Computed values

With r2SCAN, we obtain for RbRhP (rubidium rhodium phosphide) (P4/nmm) an intrinsic resistivity at 300 K of 24 micro-ohm cm. Calculations on ScNb4GaSi2 (C2/m) with r2SCAN yield a density ρ of 6.68 g/cm^3, an E_compound − E_competing phases of 43 meV/atom, a cohesive energy of 5.88 eV/atom and a total density of states (TDOS) at E_F of 0.50 per eV per atom. Calculations on PbCu₅O₆ (lead copper oxide) (Imma) with r2SCAN yield a net magnetic moment μ of 0.0 μ_B/atom. Experimentally, MgSb2O6 (P42/mnm) has a volume of 10.97 Å³/atom (diffraction). With PBE, we obtain for trirutile MgSb₂O₆ a cell volume per atom of 12 Å^3/atom. Experiment gives TiH2 (Fm-3m) a resistivity of 71 μΩ cm (polycrystal, 298 K, AC impedance at 10 Hz). With r2SCAN, we obtain for epsilon-TiH2 (I4/mmm) an intrinsic resistivity at 300 K of 22 micro-ohm cm. Calculations on LiBiTe2 (P3m1) with rev-vdW-DF2 yield a net magnetic moment μ of 0.0 μ_B/atom. With PBE, we obtain for KInS₂ (potassium indium sulfide) (R-3m) an E_form of -0.9 eV/atom. Calculations on Li₂AlCrO₄ (lithium aluminum chromium oxide) (P2/m) (u: 6.0, double counting: following, kelvin: 600) with PBEsol+DMFT at 600 K with U = 6 eV, paramagnetic yield a PM-state E_gap (DMFT) of 2.8 eV, a largest PM-state long-lived site magnetic moment along one axis calculated with DMFT of 2.9 Bohr magnetons and a largest instantaneous local magnetic moment along one axis from DMFT of 3.05 Bohr magnetons. With PET-MAD-S 1.6 (machine-learned potential), we obtain for ordered Cd₀.₄Hg₀.₆Se₀.₂Te₀.₈ (Imm2) an E_form of -0.4 eV/atom. Experiment gives TlNO2 (Pm-3m) a density of 5.7 g/cm³ (298 K). With r²SCAN+rVV10, we obtain for TlNO₂ (Amm2) a density ρ of 6.44 g/cm^3, an E_compound − E_competing phases of 165 meV/atom and a cohesive energy of 3.67 eV/atom. With r²SCAN+rVV10, we obtain for TiNbS₄ (titanium niobium sulfide) (C2/m) a density ρ of 3.85 g/cm^3, an E_compound − E_competing phases of 24 meV/atom, a cohesive energy of 5.35 eV/atom and a total density of states (TDOS) at E_F of 0.39 per eV per atom. Calculations on Ni₃O₄ (nickel oxide) (Fd-3m) (double counting: following, kelvin: 600) with PBEsol+DMFT at 600 K, paramagnetic yield a PM-state E_gap (DMFT) of 3.3 eV, a largest PM-state long-lived site magnetic moment along one axis calculated with DMFT of 3.8 Bohr magnetons and a largest instantaneous local magnetic moment along one axis from DMFT of 3.80 Bohr magnetons. Calculations on defect chalcopyrite ZnGa₂S₄ with PET-MAD-S 1.6+D3(BJ) (machine-learned potential) yield a Tr(κ_L)/3 at room temperature of 13.90 W m-1 K-1, a 300 K lattice thermal conductivity (LTC) transverse to the c axis of 12.79 W m-1 K-1, a lattice thermal conductivity in the c direction at room temperature of 16.13 W m-1 K-1 and a directionally averaged lattice thermal conductivity at room temperature without isotope scattering of 14.38 W m-1 K-1. Calculations on V₂Re₂RuSi (vanadium rhenium ruthenium silicide) (Cmmm) with PBEsol yield a density ρ of 12.68 g/cm^3 and a total density of states (TDOS) at E_F of 0.34 per eV per atom. Calculations on Na₃TlF₆ (sodium thallium fluoride) (P2₁/c) with r2SCAN yield a net magnetic moment μ of 0.0 μ_B/atom. With r2SCAN, we obtain for ordered In₀.₅Ga₀.₂₅Al₀.₂₅As (Cm) (on the lattice of In2GaAlP4) a static dielectric constant ε_0 of 12. With r2SCAN, we obtain for La5Ru2 (C2/c) a net magnetic moment μ of 0.0 μ_B/atom. Experimentally, AlN (P63mc) at ambient pressure has a volume of 10.43 Å³/atom (diffraction). Calculations on wurtzite AlN (P63mc) (at 10 GPa) with PBEsol yield a cell volume per atom of 10 Å^3/atom. Calculations on the Lu-Bi compound LuBi (P6₃/mmc) with r2SCAN yield a cell volume per atom of 30 Å^3/atom. When HfFeSi (Pnma) is measured, c = 7.155 Å (Guinier powder X-ray diffraction, on the paper's own axes). With PBEsol, we obtain for HfFeSi (Pnma) (remark: doubtful) a unit cell dimension c of 6.815 Å. With PBEsol, we obtain for Ge₃C (P3m1) an E_form of 0.5 eV/atom. With PET-OMAD-S (machine-learned potential), we obtain for HfWTiC₃ (hafnium tungsten titanium carbide) (P3m1) a lowest zone-center optical phonon frequency (negative if imaginary) of 101.0 cm-1. Calculations on KBaAg₂Te₄ (potassium barium silver telluride) (P4mm) with r²SCAN+rVV10 yield a net magnetic moment μ of 0.0 μ_B/atom. With PBEsol, we obtain for hcp Cd (P6₃/mmc) an avg. Fermi velocity v_F of 13.39 10⁵ m/s.